Simulation summary

r²SCAN predicts that AgZn15 (P-6m2, no. 187) has a nearest neighbours (Zn–Zn) of 2.70 Å and a nearest neighbours (Ag–Zn) of 2.72 Å. r²SCAN gives VBe12 (I4/mmm, no. 139) a log moment slope with log volume of 2.56 and a hydrostatic bulk modulus of 132 GPa. r²SCAN predicts that TiMnSi (Pnma, no. 62) (without spin polarization) has a volume of 13.2 Å³ per atom. r²SCAN gives Mg3NF3 (Pm-3m, no. 221) (for T = 600 K) a median free path (heat carriers) of 15 nm, a median speed (heat carriers) of 4.7 km/s and a median lifetime (heat carriers) of 2.9 ps. PBEsol predicts that HfTiCoIn (P4mm, no. 99) (uniaxial strain ∥ [110]: -1%) has a mean transverse strain of 0.480 %. r2SCAN+U gives Ba3NiOs2O9 (P-3m1, no. 164) a distance to the next valence band of its spin of 0.00 eV. HSE06 predicts that H_{i} in zincblende GaP has a transition level above valence band (+1/-1) of 1.37 eV and a transition level below conduction band (+1/-1) of 0.89 eV. r2SCAN+SOC predicts that electrons in AgAlSnSe4 (I-4) has a Seebeck coefficient at 300 K (doping 1e+18 per cm³) of -297 μV/K, a Seebeck coefficient at 300 K (doping 1e+19 per cm³) of -125 μV/K and a Seebeck coefficient at 300 K (doping 1e+20 per cm³) of -43 μV/K. r²SCAN predicts that Y2PdSi3 (Fmmm, no. 69) has a permittivity at 633 nm (ε1) of 7.0 and a permittivity at 633 nm (ε2) of 19. In experiments on Cu2HgI4 (I-42m), the refractive index is 2.168 (film, at 1064 nm). HSE06 gives Cu2HgI4 (P-42m, no. 111) an electronic permittivity of 5.48, a refractive index of 2.34, a birefringence of 0.055, a reflectance below the gap of 0.161 and an electronic polarisability of 32.5 Å³ per formula unit. r2SCAN+U predicts that Co2Mn3Ti(PO4)6 (P1, no. 1) has an effective density of valence states at 300 K of 3.9e+20 per cm³, a distance to the next valence band of its spin of 0.63 eV and a distance to the valence top of the other spin of 0.05 eV. r²SCAN predicts that V2S3 (P21/m, no. 11) has a bulk modulus of 74 GPa. SOGGA11 predicts that CdHg2Cu2Te5 (R3m, no. 160) has a volume of 32.3 Å³ per atom. r2SCAN+rVV10 predicts that Rb2Cu2GeCl6 (C2/m, no. 12) has an energy of formation of -1.31 eV per atom. r²SCAN gives InAl3Sb2P2 (P3m1) (+1.5% uniaxial strain along [1-100], other dimensions held) (remark: without LO-TO splitting) a top optical phonon of 431 cm⁻¹. r²SCAN predicts that Pd3Ag2Au6 (C2/m, no. 12) has a states at Fermi level with spin-orbit coupling of 0.25 per eV per atom. r²SCAN predicts that Mn2RhAu6 (C2/m, no. 12) has a states at the Fermi level of 0.29 per eV per atom. r2SCAN+SOC predicts that p-type conduction in α-WO3 (P4/nmm, no. 129) (remark: The undoped crystal's own electrons and holes change the coefficient by 10 μV/K or more up to 10¹⁸ per cm³ at 600 K and up to 10¹⁹ at 900 K, and the second set's often at heavier doping and lower temperature too. Those values, of which some even have their sign reversed, hang on the gap, and on giving electrons and holes the same relaxation time. r2SCAN usually makes a gap too narrow. HSE06 gives these bands a gap of 1.70 eV) has a highest power factor over relaxation time (300 K) of 15 ×10¹⁰ W/(m K² s), a highest power factor over relaxation time (600 K) of 30 ×10¹⁰ W/(m K² s) and a highest power factor over relaxation time (900 K) of 48 ×10¹⁰ W/(m K² s). HSE06+SOC gives half-Heusler TiCoSb a undoped conductivity over relaxation time (900 K) of 0.0040 ×10¹⁸ per Ω m s. r2SCAN+rVV10+SOC gives CoSn2 (Fm-3m) a calculated band gap of 0.00 eV. r2SCAN shifted to the HSE06 gap gives CaScO(AsO4) (C2/c, no. 15) a refractive index at long wavelengths of 1.81, an electronic permittivity of 3.28, a refractive index at 589 nm of 1.84, a birefringence at long wavelengths of 0.122, a birefringence at 589 nm of 0.132 and a Abbe number of 44. PBEsol gives SnSi3C2Ge2 (Cm, no. 8) (P = 6 GPa) a density of states within about 0.2 eV of the Fermi level of 0.219 states/eV per atom. HSE06+SOC gives Zr2TlC MAX phase a undoped conductivity over relaxation time (300 K) of 340 ×10¹⁸ per Ω m s, a undoped conductivity over relaxation time (600 K) of 330 ×10¹⁸ per Ω m s and a undoped conductivity over relaxation time (900 K) of 330 ×10¹⁸ per Ω m s. r2SCAN+U predicts that MnFe3(PO4)4 (Pc, no. 7) has a mean Bader charge (Mn) of 1.94 e, a mean Bader charge (Fe) of 2.03 e, a mean Bader charge (P) of 3.88 e and a mean Bader charge (O) of -1.47 e.